Simulation summary

Measurements on Al2GaN3 (alloy, P63mc) find a band gap of 4.87 eV (film, optical transmittance and reflectance). Al$_{2}$GaN$_{3}$ [I4/mmm] (ε_[100] = +2%, uniaxial) was studied in revTPSS, where its computed energy gap equals 2.65 eV.